According to DFT-HSE06, substitutional Sb on the Si site (site 3 of 3) in Ca₄Au₅Si₃ in Cm, No. 8 (1 of 9 replaced) has a density of states within about 0.4 eV of the Fermi level of 0.259 states/eV per atom.

According to r2SCAN with HSE06 band edges, a Po-site vacancy in LaHPo in P-6m2, No. 187 (remark: further charges may be stable) has an emission width at 300 K (electron capture at charge +2) of 0.27 eV.

At the DFT-r2SCAN level, Ti2V3CrB2C4 in Amm2 shows a shear modulus of 203 GPa and a Young's modulus of 483 GPa.

According to DFT-r2SCAN, TaAu in Cmme, No. 67 (external pressure of 10 GPa) has a longest distance from Ta to its first shell of neighbours of 3.028 Å and a change in volume of -4.653 %.

According to r2SCAN+rVV10, boussingaultite ((NH₄)₂Mg(SO₄)₂·6H₂O) has a volume of 9 Å³ per atom. As measured, it has a volume of 8.94 Å³/atom (diffraction).

According to DFT-r2SCAN, Sc₄Pt₅Zn in P4/mmm, No. 123 has an electrons per atom (filled shells, Sc 3d) of 1.8, a band centre from the Fermi level (filled shells, Sc 3d) of -3.07 eV, an electrons per atom (filled shells, Pt 5d) of 9.1, a band centre from the Fermi level (filled shells, Pt 5d) of -3.69 eV, an electrons per atom (filled shells, Zn 3d) of 10 and a band centre from the Fermi level (filled shells, Zn 3d) of -7.67 eV.

According to HSE06+D3(BJ), La₃InTe₆ in R3m, No. 160 has a calculated smallest direct gap of 1.321 eV.

At the DFT-r2SCAN level, HfZrV₁₀ in C2/m, No. 12 shows a density of 7.286 g/cm³, a mean distance to the nearest neighbour of 2.519 Å, a lattice constant a of 8.987 Å, a lattice constant b of 6.167 Å, a lattice constant c of 6.792 Å and a β of the conventional cell of 109.4 °.